DFT results

hexagonal PbCsSb [P6_3mc] / PBEsol+D3(BJ) / volume 39.4 Å³/atom
tetragonal AlAgOSe [P4/nmm] / rev-vdW-DF2 / volume 15.5 Å³/atom
tetragonal InRu5Ta4 [P4/mmm] / r2SCAN / volume 15.9 Å³/atom
monoclinic ordered La2PtPdAs1.5P0.5 [C2], +1% biaxial strain in the (001) plane / MACE-MPA-0 (machine-learned potential) / volume 22.7 Å³/atom
hexagonal ordered Ti3In0.5Al0.5 [P-6m2] / r2SCAN / volume 17.4 Å³/atom
InAlPAs [R3m] / MS2 / volume 24.2 Å³/atom
rhombohedral UY2NaS6 [R3] / r2SCAN+rVV10 / volume 25.1 Å³/atom
cubic IrZrLiSi [F-43m] / vdW-DF-cx / volume 14.8 Å³/atom
tetragonal Pb4Sb2O [I4mm] / SevenNet-0 (machine-learned potential) (remark: doubtful: it relaxed to a cell whose proportions differ from the given one's by over 8%) / volume 29.4 Å³/atom
orthorhombic TaMnBa4O8 [Cmmm] / r2SCAN+U / volume 15.9 Å³/atom
triclinic C8H22N2O20 [P-1] / rVV10 / volume 8.7 Å³/atom; vs experiment: volume = 9.01 Å³/atom (298 K, diffraction)
orthorhombic Ir3Ni [Pmmm] / r2SCAN / volume 13.4 Å³/atom
monoclinic InMgF3 [C2/m] / r2SCAN+rVV10 / volume 15.8 Å³/atom
orthorhombic SnSr3S [Pnma] / r2SCAN+rVV10 / volume 35.1 Å³/atom
hexagonal Ir3ZrB4 [P6_3/m] / r2SCAN / volume 11.0 Å³/atom
Ca2MgS3 [P-3m1] / MACE-MPA-0 (machine-learned potential) / volume 21.4 Å³/atom